At the PBE level, nickel monophosphide [P2_1/c] shows a net spin moment of 0.00 Bohr magnetons per atom. At the r2SCAN level, MoBa2O3F4 [Cc] shows a V/N of 15.7 Å3/atom. At the PBEsol with the coupling to phonons level, SnRh2Ca [Fm-3m] shows a linear specific heat coefficient of 2.34 mJ/(mol K²). At the HSE06 level, Al3Li5Si2P2 [P-4m2] shows a calculated bandgap of 1.03 eV. According to PBEsol, cubic boron arsenide (uniaxial [001] strain of +0.8%) has a longitudinal wave speed c_L in a polycrystal of 7.682 km/s, a polycrystalline transverse sound velocity of 4.951 km/s and a Θ_D (elastic) of 677.6 K. As measured, unstrained BAs (F-43m) has a Debye temperature of 668 K (single crystal, calorimetric, low-temperature heat capacity). At the r2SCAN+rVV10 level, Al4Si4C7 [R-3m] shows a calculated E_P at the smallest direct gap of 0.00 eV. According to PBEsol, Li2CaGeO4 [I-42m] (+3% biaxial strain in the (001) plane) has a polycrystalline transverse sound velocity of 3.694 km/s and a Θ_D (elastic) of 549.0 K. According to HSE06, Ga2BeO4 [I-42d] has a calculated smallest direct band-gap energy E_g,dir of 4.76 eV. At the PBE+D3(BJ) level, MgGeN2 [R-3m] shows a lowest optical phonon frequency at Γ (imaginary shown as negative) of 223.9 cm⁻¹. According to PBE, zinc-blende indium phosphide [F-43m] (P = 6 GPa) has a hole effective mass (harmonic mean over directions) of 0.173 m0. When InP (F-43m) at ambient pressure is measured, the hole mass is 0.64 m_e. At the r2SCAN level, Cu2YO4 [I4_1/a] shows a maximum magnetic moment on an individual atom of 0.57 μB. At the PBEsol level, Nb2ZrHfN4 [P-6m2] shows a lowest optical phonon frequency at Γ (imaginary shown as negative) of 91.76 cm⁻¹, a phonon-limited in-plane resistivity ρ_ab at 300 K of 34.60 μΩ cm, a c-axis electron-phonon resistivity at 300 K of 17.91 μΩ cm, a λ_e-ph of 0.453 and a mean free path of electrons at 300 K of 5.679 nm. According to r2SCAN, Au2Ca [Fddd] (spin-restricted) has a formation enthalpy of -0.66 eV atom⁻¹. At the r2SCAN+rVV10 level, La3AsS3 [P222_1] shows a calculated bandgap of 0.57 eV. According to r2SCAN, TiScLiO4 [Pmc2_1] has a V/N of 10.7 Å3/atom. According to r2SCAN, GaPd2Sb [P-6m2] (wavelength: 633, thickness: 10) has a C* of 4, a fraction of incident solar radiation absorbed by a flat surface of 32 %, a T_vis (daylight, 10 nm thick film) of 32 %, a spectral width of the hyperbolic region of 0.05 eV, a reflectance difference between polarizations at 633 nm of 40 points and a mean absorption cross section per unit volume of a small sphere in water at wavelengths from 400 to 700 nm of 17.0 μm² per μm³. According to MACE-MPA-0 (machine-learned potential), CoAgAl3 [P3m1] has a lowest optical phonon frequency at Γ (imaginary shown as negative) of 135.4 cm⁻¹. At the r2SCAN level, Ti2Mn3Pt5Sb5 [Imm2] shows a ρ_calc of 10.16 g cm⁻³, a formation energy ΔE_cp relative to the most competing phases of -3 meV/atom, an E_coh of 4.75 eV atom⁻¹ and a total density of states (TDOS) at E_F of 0.21 per eV per atom. At the r2SCAN level, IrEu2H5 [I4mm] shows a ρ_calc of 7.91 g cm⁻³, a formation energy ΔE_cp relative to the most competing phases of -21 meV/atom and an E_coh of 3.58 eV atom⁻¹. At the HSE06 level, Al3ScC3 [R3m] shows a calculated smallest direct band-gap energy E_g,dir of 2.41 eV. At the PBEsol level, Bi2Pd2YNa [P6_3/mmc] shows a V/N of 23.0 Å3/atom. According to PBEsol+SOC, TiNbSi2 [Immm] (under +0.5% of biaxial strain in the (001) plane (on the ordered crystal's own axes)) has a density of electronic states g(E) within roughly 0.4 eV on either side of the Fermi level of 0.517 states/eV per atom. At the r2SCAN+rVV10 with independent particles and HSE06's gap level, AlCa3Sb3 [Cmce] (gap: HSE06, wavelength: 589, thickness: 500) shows a polarization-dependent absorption edge shift of 0.20 eV, an abs. coeff. (589 nm) of 12.92 per μm, a photovoltaic efficiency limit for an absorber thickness of 500 nm of 18.9 % and an electronic contribution to the relative permittivity at the independent-particle level of 9.97. According to SevenNet-0 (machine-learned potential), nickeline (nickel arsenide) (biaxial ε_∥ = -0.8%, (0001) plane) has a lowest optical phonon frequency at Γ (imaginary shown as negative) of 92.13 cm⁻¹. According to PET-OMAD-S (machine-learned potential), Ag2BrCl [P4/mmm] has a bulk elastic modulus of 52 GPa. According to r2SCAN, GaFe4 [R-3m] has a ρ_calc of 8.06 g cm⁻³, an E_coh of 4.40 eV atom⁻¹ and a total density of states (TDOS) at E_F of 0.535 per eV per atom. At the VASP (PBEsol with hybrid band edges) level, SiGe alloy (Ge fraction: 18%, dopant: Ga, doping level: 10^19.35/cm³, growth temperature: 800 °C) shows a log₁₀ of the valence-band hole concentration in cm⁻³ of 19.35, a log10 of the solubility limit in cm⁻³ of 19.54 and a μ − μ_sat of -0.0825 eV. At the PBEsol level, B2 RhSc [Pm-3m] (remark: doubtful: differences from other cells or methods may come from unequal k-meshes, smearings or other settings) shows an average linear CTE at 300 K of 8.634 ppm/°C and a heat-capacity-weighted average of the mode Grüneisen parameters at 300 K of 1.677. At the PBEsol level, CdPoO3 [R3c] shows a ρ_calc of 8.38 g cm⁻³. At the HSE06 level, α-GeTe [R3m] (-1% biaxial strain in the (0001) plane) shows a calculated smallest direct gap of 0.714 eV. According to r2SCAN, LaWN3 [C2/m] has a ρ_calc of 5.86 g cm⁻³, a formation energy ΔE_cp relative to the most competing phases of 156 meV/atom and an E_coh of 6.32 eV atom⁻¹. According to PBEsol, BAl2N3 [I-4m2] has a lowest optical phonon frequency at Γ (imaginary shown as negative) of 260.8 cm⁻¹.